formula; symmetry; case; theory; remark; result; measured
glassy Ti-Si-O (cation ratio Ti:Si = 72:28); -; -; r2SCAN+rVV10; a learned potential made the glass; "average BEC of O -2.31 e; average BEC of Si 3.94 e; average BEC of Ti 4.89 e"; -
NaCuZn2Cl6; C2/c; -; r2SCAN+rVV10; -; "minimum Cu–Cl interatomic distance 2.23 angstrom; minimum Zn–Cl interatomic distance 2.26 angstrom; minimum Na–Cl interatomic distance 2.69 angstrom"; -
CaMgAuAl; C2/m; -; r2SCAN meta-GGA; -; "L* (CIELAB colour) 80; colour parameter a* 0.00; b* -1; chroma in the CIE L*a*b* colour space 1"; -
Ca2AgMg; Amm2; -; SevenNet-l3i5 (machine-learned potential); -; V/N 29.7 Å^3/atom; -
MgSc2SiN4; I-42m; -; mBJ; -; directionally averaged hole effective mass (harmonic mean) 3.024 m_e; -
bcc Nb(110)/chalcopyrite CuBS2(101) interface; -; -; r2SCAN+rVV10 with HSE06 band edges; this method failed a lab check: a barrier's change between two metals on one substrate; "n-type Schottky barrier height 1.28 eV; p-type Schottky barrier height 1.46 eV"; -
In3Sn5; Pmmm; neutral vacant indium site (next to 2 In and 10 Sn), 32 atoms/cell; DFT (PBEsol); -; near-Fermi-level density of states (DOS, window half-width ≈ 0.4 eV) 0.524 states/eV per atom; -
VWMo; C2/m; -; r2SCAN meta-GGA; -; "shear modulus 105 GPa; Young's modulus E 278 GPa; Poisson's ratio (μ) 0.32; D_calc 12.3 g/cc; bulk modulus (K) 263 GPa; universal anisotropy index A^U 0.38"; -
HfCoRhSn; F-43m; -; r2SCAN with spin–orbit coupling; -; "cobalt orbital moment m_orb for S ∥ a 0.067 Bohr magnetons; rhodium orbital moment m_orb for S ∥ a 0.026 Bohr magnetons"; -
YRuZn2; P21/m; -; r2SCAN meta-GGA; -; V/N 17.6 Å^3/atom; -
SrPbSe2; P4/mmm; -; r2SCAN-L; -; me* 0.18 m_e; -
PbSb2O6-type strontium metaantimonate; -; -; G0W0 with spin-orbit coupling; -; calculated Eg 5.68 eV; band gap = 5.0 eV (powder, optical)